Computed values

At the r2SCAN+rVV10 level, monoclinic CsAgCaBr4 in P21/m shows an energy above hull of 60 meV/atom, a cohesive energy of 3.40 eV/atom and a density of 4.27 g/cm³.
At the HISS level, cubic Ra2ZnSO6 in Fm-3m shows a lowest optical phonon at the zone centre (negative if imaginary) of -101.6 cm⁻¹.
At the r²SCAN level, monoclinic Pr6Ti2O6S7 in P21/m shows an electrons per atom (filled shells, S 3p) of 4.7 and a band centre from the valence band top (filled shells, S 3p) of -1.84 eV.
At the r2SCAN + SOC level, tetragonal NiPd6In in P4/mmm shows an orbital moments (spins along a, Ni) of 0.094 μB and an orbital moments (spins along c, Ni) of 0.083 μB.
According to r²SCAN, monoclinic LaPtH5 in C2/c has a volume of 10.6 Å³ per atom.
At the PBEsol level, a neutral silver vacancy (site 4 of 4) in rhombohedral CoAg4Al3 in R3m (32-atom cell, from the pure elements) shows a defect formation energy of 0.93 eV.
According to r²SCAN, tetragonal Lu2WMo in P4mm has a density of states within about 0.2 eV of the Fermi level of 0.722 states/eV per atom, a mean Fermi velocity of 3.929 10⁵ m/s, a Drude plasma energy (mean over directions) of 4.281 eV, a Drude plasma energy (in the basal plane) of 4.606 eV, a Drude plasma energy (along c) of 3.542 eV and a resistivity times mean free path, ρλ (mean over directions) of 12.49 10⁻¹⁶ Ω m².
According to PBEsol, KGaPH in P3m1 has a static permittivity of 10.0.
At the r²SCAN level, a (001)-oriented monoclinic SrVOSe2 surface in C2/m (outermost layer SrSe, subsurface O) shows a work function of 3.77 eV.
In the lab, Ni2CuSn (Fm-3m) shows a volume of 13.05 Å³/atom (diffraction). According to r²SCAN, orthorhombic Ni2CuSn in Pmmn has a volume of 12.9 Å³ per atom.
According to SevenNet-0 (machine-learned potential), rhombohedral magnesium metagermanate in R3 (R3 order with 62% unlike pairs) has an energy relative to the R-3 order with 25% unlike pairs of 109.9 meV/atom.
At the r2SCAN+rVV10 level, orthorhombic ZrSnS4 in Pmn21 shows an exfoliation energy of 16.3 meV/Å², an exfoliation energy of 64 meV/atom and a layer ionisation energy of 6.93 eV.
At the r²SCAN level, the Be5Au/Si(001) metal-semiconductor junction shows an interface energy of 1.18 J/m².
At the r²SCAN level, Rb2OsF8 in Imm2 shows an electron mass (along a) of 5.2 m_e and an electron mass (along c) of 9.2 m_e.
At the SevenNet-l3i5 (machine-learned potential) level, monoclinic Zn7S4TeSe2 in Cm shows a lowest optical phonon at the zone centre (negative if imaginary) of 38.40 cm⁻¹.
At the derived from G0W0 from r2SCAN level, monoclinic boron diselenide in P21/c shows a calculated least direct gap by G0W0, before the exciton of 3.29 eV.